Computed values

Formula & Space group & Case & Functional & V/N [Å^3/atom] & experiment \\
\hline
La6Ge2C & P21/c & - & r²SCAN & 30.6 & - \\
lithium niobite (NbLiO$_{2}$) & - & - & r2SCAN+D3(BJ)-ATM & 9.4 & volume = 9.66 Å³/atom (diffraction) \\
K2NaIrH6 & Fm-3m & +1.6% biaxial strain in the (110) plane & r²SCAN & 13.2 & - \\
PtO$_{2}$ & Pa$\bar{3}$ & +2.4% equibiaxial strain in (111) & mBEEF & 10.2 & - \\